Simulation summary

Calculations on Mg<sub>5</sub>Mo<sub>2</sub>O<sub>30</sub>Sr<sub>10</sub>W<sub>3</sub> (I4/m, tetragonal) with r2SCAN meta-GGA yield an electron band mass of 1.60 m_e.

With PET-OMat-S (machine-learned potential), we obtain for Al<sub>2</sub>Hf (P6/mmm, hexagonal) a bulk modulus B of 110 GPa.

Calculations on LaAuOS (Cmme) (at 300 K) with r2SCAN meta-GGA yield an intragranular κ<sub>lat</sub> along the a axis (grain size 100 nm) of 3.6 W/mK, a κ<sub>L</sub> along b in a single 100 nm grain of 4.6 W/mK and a phonon thermal conductivity in the c direction inside one 100 nm grain of 0.86 W/mK.

With r2SCAN+rVV10, we obtain for the NbN(100)/ML α-In<sub>2</sub>Se<sub>3</sub> (octahedral In down) junction (remark: the sheet didn't stay whole) an unrelaxed W<sub>sep</sub> of 1.856 J m⁻², an equilibrium interlayer distance d<sub>eq</sub> of 2.666 Å, a WF of the contact of 3.207 eV and a sheet-induced vacuum level shift of 0.864 eV.

Calculations on BaMnF4 (Cmc21) with optB86b-vdW yield a μ<sub>spin</sub>(Mn) of 4.08 Bohr magnetons. As measured, BaMnF4 (Cmc21) has an ordered moment of 4.8 μB (for Mn, neutron diffraction).

Calculations on Fe<sub>3</sub>O<sub>6</sub>Ti (P1, triclinic) with r2SCAN+U yield an rms vibrational amplitude of O in the a direction at 298 K of 0.071 Å, a root-mean-square displacement of oxygen atoms along b at 298 K of 0.072 Å and an rms thermal displacement of O atoms parallel to c at 298 K of 0.075 Å.

Calculations on Ca<sub>2</sub>Ge<sub>6</sub>Li (Amm2, orthorhombic) with r2SCAN, from the optical spectrum yield a Drude plasma frequency of 5.74 eV.

With r2SCAN meta-GGA, we obtain for Sr2Zn2GeSi (P-6m2, no. 187) a Sr 4d contribution to N(E<sub>F</sub>) in states per eV per Sr atom of 0.27, a Zn 3d contribution to N(E<sub>F</sub>) in states per eV per Zn atom of 0.004, a Ge 4s contribution to N(E<sub>F</sub>) in states per eV per Ge atom of 0.001, a Ge 4p contribution to N(E<sub>F</sub>) in states per eV per Ge atom of 0.14 and a Si 3p contribution to N(E<sub>F</sub>) in states per eV per Si atom of 0.082.

Calculations on BaIn<sub>4</sub>Sn<sub>3</sub> (P4/mmm, tetragonal) with r2SCAN meta-GGA yield an elastic modulus c<sub>11</sub> of 63.0 GPa, an elastic modulus c<sub>12</sub> of 39.2 GPa, an elastic modulus c<sub>13</sub> of 23.8 GPa, an elastic modulus c<sub>33</sub> of 64.5 GPa, an elastic modulus c<sub>44</sub> of 16.2 GPa and an elastic modulus c<sub>66</sub> of 5.0 GPa.

Calculations on Br<sub>4</sub>MgRb<sub>2</sub> (I4/mmm, tetragonal) with r2SCAN+rVV10 yield an in-plane (ab) hole effective mass of 3.3 m_e and a hole effective mass along [001] of 2.3 m_e.

With PBE+U, we obtain for scheelite-type O<sub>4</sub>PbW a heat of formation of -2.04 eV per atom. When it is measured, the formation enthalpy is -1121 kJ/mol (298 K, Kubaschewski's thermochemical tables).

Calculations on Pd substituting for Nb in 2H-NbS<sub>2</sub> (substituted fraction x = 1/8) with PET-OMAD-S (machine-learned potential) (remark: doubtful: it includes the strain energy of another functional's geometry) yield a substitution energy E<sub>sub</sub> of 3.26 eV.

With r2SCAN+rVV10, we obtain for melt-quenched amorphous 54.9TiO<sub>2</sub>-14.3Ta<sub>2</sub>O<sub>5</sub>-8HfO<sub>2</sub>-22.9TeO<sub>2</sub> (mol%) (remark: a learned potential made the glass) a specific heat capacity in the harmonic approximation at 100 K of 0.172 kJ/(kg K), a specific heat capacity in the harmonic approximation at 150 K of 0.257 kJ/(kg K), a specific heat capacity in the harmonic approximation at 200 K of 0.324 kJ/(kg K), a specific heat capacity in the harmonic approximation at 250 K of 0.374 kJ/(kg K), a specific heat capacity in the harmonic approximation at 300 K of 0.412 kJ/(kg K) and a specific heat capacity in the harmonic approximation at 400 K of 0.462 kJ/(kg K).

Calculations on YMg10Ag2 (Fmmm) with r2SCAN meta-GGA yield a mean Bader charge on yttrium atoms of 1.37 e, a mean Bader charge on magnesium atoms of 0.86 e and a mean Bader charge on silver atoms of -2.82 e.

With r2SCAN+rVV10 shifted to the HSE06 gap, we obtain for AcClS (P2<sub>1</sub>/c, monoclinic) a long-wavelength limit of the optical refractive index n<sub>∞</sub> of 2.03, a high-frequency dielectric constant of 4.11, a refractive index at 589 nm of 2.09, a long-wavelength Δn of 0.078, an optical birefringence at 589 nm of 0.095 and an Abbe value of 24.

With TASK, we obtain for Cl<sub>2</sub>HgO<sub>2</sub>Sr<sub>2</sub> (C2/m, monoclinic) (remark: doubtful) a m<sub>h</sub>* (harmonic average over directions) of 3.246 m_e.

With GGA-PBEsol, we obtain for GeIrZn<sub>2</sub> (P6<sub>3</sub>/mmc, hexagonal) a softest optical mode frequency at q = 0 (negative if unstable) of 58.85 cm⁻¹, a ρ<sub>ab</sub> (phonon-limited, 300 K) of 13.82 μΩ·cm, a c-axis electron-phonon resistivity at 300 K of 94.70 μΩ·cm, a λ of 0.450 and an average distance an electron travels between collisions at 300 K of 9.551 nm.

Calculations on AtCa<sub>2</sub>N<sub>2</sub> (C2/c, monoclinic) with r2SCAN meta-GGA yield an E<sub>hull</sub> of 29 meV/atom, a density ρ of 4.98 g/cc and a spin-orbit-corrected formation energy per atom of -0.948 eV per atom.

Calculations on p-type transport in O<sub>2</sub>Si (I-42d, tetragonal) with HSE06 with spin–orbit coupling yield a S at carrier concentration 1e+18 cm⁻³ and T = 900 K of 893 μV/K, a S at carrier concentration 1e+19 cm⁻³ and T = 900 K of 695 μV/K, a S at carrier concentration 1e+20 cm⁻³ and T = 900 K of 497 μV/K and a S at carrier concentration 1e+21 cm⁻³ and T = 900 K of 301 μV/K.

With r2SCAN meta-GGA, we obtain for AlHf<sub>2</sub>Zn<sub>2</sub> (P4/mbm, tetragonal) a plasma frequency ω<sub>p</sub> of 3.47 eV, a Fermi velocity v<sub>F</sub> (rms) of 4.21 ×10⁵ m/s, a resistivity–mean free path product (ρλ) of 18.2 ×10⁻¹⁶ Ω m², a min. plasma freq. of 3.22 eV, a largest intraband plasma frequency of 3.91 eV and a product of bulk resistivity and mean free path (ρ<sub>0λ</sub>) along the optimal axis of 12.9 ×10⁻¹⁶ Ω m².

With OFR2, we obtain for L12 Pd<sub>3</sub>Ti (uniaxially strained by -3% along [111]) a cell volume per atom of 14.3 Å³ per atom. Experimentally, unstrained Pd3Ti (Pm-3m) has a volume of 13.94 Å³/atom (diffraction).

With r2SCAN with HSE06 band edges, we obtain for F substituting for O in CuO<sub>8</sub>W<sub>2</sub>Y (P-1, triclinic) (Wyck. 2i, x/a = 0.49, y/b = 0.27, z/c = 0.07) an E<sub>ZPL</sub> (hole capture, initial charge 0) of 1.42 eV, a relaxation energy for hole capture in charge state 0 of 0.71 eV, an average phonon energy for hole capture in charge state 0 of 66 meV, a lower bound on the electron–phonon coupling strength (Huang–Rhys S) for hole capture at defect charge 0 of 10.8, a classical hole capture barrier from the configuration coordinate diagram (initial charge 0) of 0.18 eV and a free-to-bound emission peak (radiative hole capture, initial q = 0) of 0.71 eV.

Calculations on Cu<sub>2</sub>MnS<sub>3</sub> (Cmc2<sub>1</sub>, orthorhombic) with r2SCAN meta-GGA yield a μ<sub>0M</sub> of 0.32 T and a P(E<sub>F</sub>) of 90 %.

Calculations on In<sub>2</sub>S<sub>3</sub> (Cc, monoclinic) with r2SCAN+rVV10 yield an electron band mass of 0.23 m_e.